compound  space group  case  theory  remark  volume [Å³/atom]  expt.
orthorhombic FeSe₂  -  -  GGA-PBEsol  -  15.9  volume 16.48 Å³/atom (50 K, diffraction)
TiMoSe2S2  P-6m2  2 + 2 superlattice  GFN1-xTB (tight binding)  doubtful: it relaxed to a cell whose proportions differ from the given one's by over 8%  18.5  -
UO2Cl2  R-3  -  r2SCAN+U  -  27.3  UO2Cl2 (Pnma): volume 20.99 Å³/atom (diffraction)
ZrAgZnC₂  No. 119  -0.8% (001) biaxial strain  PET-OMAD-S (machine-learned potential)  -  18.1  -
Pb  No. 225  -  GGA-PBEsol  -  30.0  volume 30.33 Å³/atom (diffraction)
Hf₃ZnC₂  No. 164  -  GGA-PBE  -  15.1  -
LaRu₂P₂  No. 139  -  GGA-PBE  -  17.8  -
CaIrB₂  No. 62  -  GGA-PBEsol  -  12.2  -